Simulation summary

r²SCAN predicts that SrCrO4 (space group I41/a) has a constant-volume heat capacity at 50 K of 25.2 J/(mol K), a constant-volume heat capacity at 100 K of 57.6 J/(mol K), a constant-volume heat capacity at 200 K of 92.4 J/(mol K), a constant-volume heat capacity at 298 K of 110.4 J/(mol K), a constant-volume heat capacity at 600 K of 135.0 J/(mol K) and a constant-volume heat capacity at 1000 K of 144.0 J/(mol K). r²SCAN predicts that Ag3Sn with Fe on 4 of 18 Ag sites and Ga on 1 of 6 Sn sites (remark: it fails the test of stability) has a reaction volume change ΔV/V_0 (elements → compound) of -5.09 %, a Δ_fH of 0.1034 eV/atom and an E(compound) − E(competing phases) of 0.13 eV/atom. PBEsol+DMFT gives Ba2CuO3 (space group Immm) (ε_biax = +3.6% in the (001) plane) a γ of 1.896 mJ/(mol K²). GGA-PBEsol gives NiAs-type MgSe a S_298.15 of 64.54 J/(mol K). When MgSe (rock salt, Fm-3m) is measured, the standard entropy is 62.76 J/(mol K) (298 K). PBEsol+DMFT predicts that ZrNiSn (space group P63mc) (on the lattice of ZrPdSn) has a γ of 1.620 mJ/(mol K²). r²SCAN predicts that Fe5RhIr6 (space group Cmmm) has an E above hull of 39 meV atom⁻¹, an E_coh of 6.10 eV/atom, an electronic density of states at the Fermi level N(E_F) of 0.53 per eV per atom, a Sommerfeld constant without mass enhancement of 15.1 mJ/(mol K²), a volumetric mass density of 15.79 g/cm³ and a formation energy with SOC of -0.138 eV/atom. PBEsol+DMFT gives CoRh3S8 (space group R-3m) a γ of 22.79 mJ/(mol K²). r²SCAN predicts that La3Y5S8 (space group R-3m) has an E above hull of 12 meV atom⁻¹, an E_coh of 5.82 eV/atom, an electronic density of states at the Fermi level N(E_F) of 0.48 per eV per atom, a Sommerfeld constant without mass enhancement of 17.9 mJ/(mol K²) and a volumetric mass density of 5.11 g/cm³. r²SCAN gives CuGaS2 (space group Cc) a lowest q = 0 optical phonon frequency ν_opt (minus sign if imaginary) of 76.15 cm^-1, an average linear CTE at room temperature of 8.881 10⁻⁶/K, a Grüneisen coefficient at a temperature of 300 K of 1.139, an isobaric heat capacity at room temperature of 90.32 J/(mol K) and a S_298.15 of 116.96 J/(mol K). Experimentally, CuGaS2 (I-42d) has a heat capacity of 89.2 J/(mol K) (single crystal). Experimentally, CuGaS2 (I-42d) has a linear thermal expansion coefficient of 8.83 10⁻⁶/K (295 K, quoted from Yamamoto et al. 1979). r²SCAN predicts that Mg2Ni21P6 (space group Fm-3m) has an E above hull of 14 meV atom⁻¹, an E_coh of 4.61 eV/atom, an electronic density of states at the Fermi level N(E_F) of 0.44 per eV per atom, a Sommerfeld constant without mass enhancement of 29.9 mJ/(mol K²) and a volumetric mass density of 7.42 g/cm³. r²SCAN gives LaRuIn (space group C2/m) an E above hull of 71 meV atom⁻¹, an E_coh of 4.62 eV/atom, an electronic density of states at the Fermi level N(E_F) of 0.54 per eV per atom, a Sommerfeld constant without mass enhancement of 3.78 mJ/(mol K²) and a volumetric mass density of 8.29 g/cm³. r²SCAN gives Ca2Ni3Ge2 (space group Pmma) an E above hull of 0.0 meV atom⁻¹, an E_coh of 4.21 eV/atom, an electronic density of states at the Fermi level N(E_F) of 0.56 per eV per atom, a Sommerfeld constant without mass enhancement of 9.17 mJ/(mol K²) and a volumetric mass density of 5.35 g/cm³.